Computed values

Within r2SCAN meta-GGA, Ca4ZrN4 (P-1) is found to have a mean atomic volume of 17.0 Å^3/atom.

CaPbF4 (P4/mmm) was studied in r2SCAN+SOC, where its mean atomic volume equals 15.3 Å^3/atom.

silver tetrabromomercurate (I-42m) was studied in HSE06 hybrid DFT, where its mean atomic volume equals 34.4 Å^3/atom.

Ta2Nb (I4/mmm) was studied in LAK, where its mean atomic volume equals 19.0 Å^3/atom.

Sn3Si2 (R-3m) (biaxially strained by +2% in the (0001) plane) was studied in DFT (PBEsol), where its mean atomic volume equals 29.3 Å^3/atom.

Be3Mn4Si3O12S (P-43n) was studied in r2SCAN+U, where its mean atomic volume equals 12.4 Å^3/atom. Experiment gives it a volume of 12.14 Å³/atom (diffraction).

Within r2SCAN meta-GGA, NbAuSn2 (P2_1/m) is found to have a mean atomic volume of 21.9 Å^3/atom.

Within r2SCAN meta-GGA, Ba3O2(O2) (P2_1/c) is found to have a mean atomic volume of 19.4 Å^3/atom.

Within PET-OMat-S (machine-learned potential), SrCdSn (P6_3mc) is found to have a mean atomic volume of 29.8 Å^3/atom.

Within r2SCAN+rVV10, Pb9TiO11 (P4) is found to have a mean atomic volume of 18.1 Å^3/atom.

FrAcSe2 (R-3m) was studied in r2SCAN+rVV10, where its mean atomic volume equals 39.1 Å^3/atom.

Within r2SCAN meta-GGA, SrMgIn2O5 (Pnma) is found to have a mean atomic volume of 12.4 Å^3/atom.

Y3TeI7 (P3m1) was studied in r2SCAN+rVV10, where its mean atomic volume equals 40.6 Å^3/atom.

NbCoIr (P6_3/mmc) was studied in r2SCAN meta-GGA, where its mean atomic volume equals 13.9 Å^3/atom.

PtAu5 (P-62m) was studied in r2SCAN meta-GGA, where its mean atomic volume equals 17.2 Å^3/atom.

La2Ni4Cu5 (Fmmm) was studied in r2SCAN meta-GGA, where its mean atomic volume equals 15.6 Å^3/atom.